Simulation summary

## La₅Se₇ in C2/m
r2SCAN results
volume per atom: 30.4 Å3/atom

## YInO₂S in P4mm
PET-OMAD-S (machine-learned potential) results
volume per atom: 17.5 Å3/atom

## ZnCoGeO₄ in P4₁22
r2SCAN+U results
volume per atom: 10.4 Å3/atom

## Ag2HgSnSeS3 in Cm
r2SCAN+rVV10 results
volume per atom: 25.0 Å3/atom

## La2ScPt3Ge4 in P-4m2
r2SCAN results
volume per atom: 20.3 Å3/atom

## Ti₂GeO₆ in Ibam
r2SCAN results
volume per atom: 17.2 Å3/atom

## Cu8ZnIn3 in R3m
r2SCAN results
volume per atom: 14.2 Å3/atom

## Cs3TaS2Po2 in Fmm2
r2SCAN results
volume per atom: 45.9 Å3/atom

## Y₂CoSi₂ in C2/m
r2SCAN results
volume per atom: 18.9 Å3/atom

## Ta2Nb2Pd in I4/mmm
r2SCAN results
volume per atom: 17.4 Å3/atom

## ZnGeBiAs in I2₁2₁2₁
r2SCAN+rVV10 results
volume per atom: 26.4 Å3/atom

## Na₄Ce₃YS₈ in R3̄m
r2SCAN results
volume per atom: 24.4 Å3/atom

## Pt₄AgTiCu₄ in Pmmm, -1.5% biaxial strain in the (100) plane
r2SCAN results
volume per atom: 13.9 Å3/atom

## Cr₂Co₉Ni in P4/mmm
r2SCAN results
volume per atom: 11.0 Å3/atom

## GeSi11 in Pmm2
LDA results
volume per atom: 19.9 Å3/atom

## BiRhBr6 in C2
r2SCAN+rVV10 results
volume per atom: 30.8 Å3/atom

## HfW₂Se₈ in P3̄m1
r2SCAN+D3(BJ) results
volume per atom: 28.7 Å3/atom

## TaPd2 in Immm
PET-MAD-S 1.6 (machine-learned potential) results
remark: doubtful: it relaxed to a cell whose proportions differ from the given one's by over 8%
volume per atom: 15.6 Å3/atom
measured: volume = 15.36 Å³/atom (diffraction)

## Ta5Fe4Ru in P4/mmm
r2SCAN results
volume per atom: 14.7 Å3/atom

## Bi7O6F9 in Aem2
r2SCAN results
volume per atom: 15.7 Å3/atom

## CaGaAlSe₂S₂ in P2₁, -0.8% biaxial strain in the (010) plane
r2SCAN results
volume per atom: 24.2 Å3/atom

## cubic FeSe₂
r2SCAN results
volume per atom: 16.0 Å3/atom
measured: FeSe2 (Pnnm): volume = 16.58 Å³/atom (diffraction)

## CsLiSO₄ in Pnma
LDA results
volume per atom: 14.9 Å3/atom
measured: volume = 16.25 Å³/atom (diffraction)

## sulvanite Cu₃VS₄
r2SCAN results
volume per atom: 19.4 Å3/atom
measured: volume = 19.59 Å³/atom (diffraction)

## BaZnAl in P6̄m2
r2SCAN results
volume per atom: 30.0 Å3/atom

## Fe₂Pd₉In in P4/mmm
r2SCAN results
volume per atom: 14.9 Å3/atom

## WO₂I₂ in C2/c
r2SCAN+D4 results
volume per atom: 24.8 Å3/atom

## Sr₄Cu₃Ag in Pmm2
r2SCAN results
volume per atom: 29.1 Å3/atom

## InGaTe₂ in P3m1
LDA results
volume per atom: 31.6 Å3/atom

## orthorhombic perovskite SrPbO₃
r2SCAN results
volume per atom: 14.8 Å3/atom
measured: volume = 14.54 Å³/atom (diffraction)

## Y₅Pt₂O₁₂ in C2/m
r2SCAN results
volume per atom: 13.3 Å3/atom

## In4NP3 in P3m1
r2SCAN+SOC results
volume per atom: 23.1 Å3/atom